First-principles data

Compound; Symmetry; Theory; Volume [Å³/atom]; observed
CaCdSeS; P3m1; r2SCAN+rVV10; 28; -
ordered Sc0.5Al0.5N; P6_3mc; r²SCAN; 11; -
double perovskite barium zinc tungstate; -; PBE; 14; volume = 13.37 Å³/atom (diffraction)
HfZn5; P-62m; r²SCAN; 15; -